According to DFT-PBE, Hg₂BiCl (R3m) (at 1 gigapascals) has a volume of 36.1 Å³/atom.

When CaO (Fm-3m) is measured, the volume is 13.92 Å³/atom (300 K, diffraction). According to PET-OMat-S (machine-learned potential), rock-salt CaO (Fm-3m) has a volume of 14.2 Å³/atom.

At the DFT-PBE level, Li₂RhIn (F-43m) (at 5 gigapascals) shows a volume of 15.1 Å³/atom.

At the DFT-PBEsol level, Pb₂MoWO₈ (I-4) shows a volume of 14.8 Å³/atom.

At the DFT-r2SCAN level, Zr₃Be₄Si₂ (P-62m) shows a volume of 14.2 Å³/atom.

In experiments on KErTe2 (R-3m), the volume is 34.06 Å³/atom (diffraction). At the r²SCAN+rVV10 level, KErTe₂ (R-3m) shows a volume of 34.5 Å³/atom.

When NaInS2 (R-3m) is measured, the volume is 20.76 Å³/atom (diffraction). According to DFT-PBE, NaInS₂ (I4₁/amd) has a volume of 21.7 Å³/atom.

In experiments on unstrained BN (F-43m), the volume is 5.91 Å³/atom (diffraction). At the revPBE+D3(BJ) level, w-boron nitride (biaxially strained by +2% in the (10-10) plane) shows a volume of 6.0 Å³/atom.

According to DFT (LDA), Li2ZrN2 (P-3m1) has a volume of 9.7 Å³/atom.

In experiments on WP (Pnma), the volume is 14.39 Å³/atom (diffraction). According to PET-MAD-S 1.6 (machine-learned potential), tungsten monophosphide (P6₃/mmc) has a volume of 14.5 Å³/atom.

Measurements on unstrained La2TiO5 (Pnma) find a volume of 15.46 Å³/atom (293 K, diffraction). According to PET-OMat-S (machine-learned potential), La2TiO5 (Pnma) (-3% uniaxial strain along [100]) has a volume of 15.5 Å³/atom.

Measurements on TeO2 (P41212) find a volume of 14.70 Å³/atom (diffraction). At the DFT-r2SCAN level, tellurium(IV) oxide (Ia-3) shows a volume of 16.0 Å³/atom.

At the DFT-PBEsol level, CuPt-ordered GaAlAs₂ shows a volume of 22.8 Å³/atom.

According to r²SCAN+rVV10, Zn2Se4O9 (C2) has a volume of 14.0 Å³/atom.

At the DFT (LDA) level, GeSi₃ (P-4m2) shows a volume of 20.5 Å³/atom.

At the DFT-r2SCAN level, SrCdSi (P-6m2) shows a volume of 27.1 Å³/atom.

In the lab, C (Fd-3m) shows a volume of 5.67 Å³/atom (303 K, diffraction). According to DFT-r2SCAN, diamond (carbon) has a volume of 5.6 Å³/atom.

In experiments on ThV2O7 (Pna21), the volume is 14.23 Å³/atom (293 K, diffraction). According to DFT-r2SCAN, ThV₂O₇ (P6₃/mmc) has a volume of 23.0 Å³/atom.

According to DFT-PBE, HfZr₂CN₂ (Cmcm) has a volume of 12.3 Å³/atom.

At the r²SCAN+rVV10 level, Be11C4N2 (C2/m) shows a volume of 7.3 Å³/atom.

At the DFT-r2SCAN level, CsMo₂SbO₈ (Pccm) shows a volume of 16.4 Å³/atom.

According to DFT-r2SCAN, ScNi₂Si₂ (I4/mmm) has a volume of 13.7 Å³/atom.

At the DFT-r2SCAN level, IrO₂F₂ (I4₁md) shows a volume of 13.6 Å³/atom.

In the lab, YOF (R-3m) shows a volume of 13.10 Å³/atom (diffraction). At the DFT-PBEsol level, rhombohedral yttrium oxide fluoride shows a volume of 12.8 Å³/atom.

According to PET-OMat-S (machine-learned potential), Cd₂SSe (P-4m2) has a volume of 28.0 Å³/atom.

At the r²SCAN+rVV10 level, Mg₈O₇F₂ (P-1) shows a volume of 9.9 Å³/atom.

As measured, SrCu2GeS4 (P32) has a volume of 20.81 Å³/atom (diffraction). At the DFT-HSE06 level, SrCu₂GeS₄ (P3₂21) shows a volume of 21.0 Å³/atom.

At the r²SCAN+rVV10 level, Sm₂MgN₄S (P4/nmm) shows a volume of 17.1 Å³/atom.

According to DFT (LDA), GaAlP₂ (P-4m2) has a volume of 19.9 Å³/atom.

At the r²SCAN+rVV10 level, Li₃Cu₈Se₈ (P4/mmm) shows a volume of 19.1 Å³/atom.

According to DFT-PBE, Ta₂Co₂Si (Immm) has a volume of 13.9 Å³/atom.

At the r²SCANh level, Tl2CdAs2Te5 (R3m) shows a volume of 30.5 Å³/atom.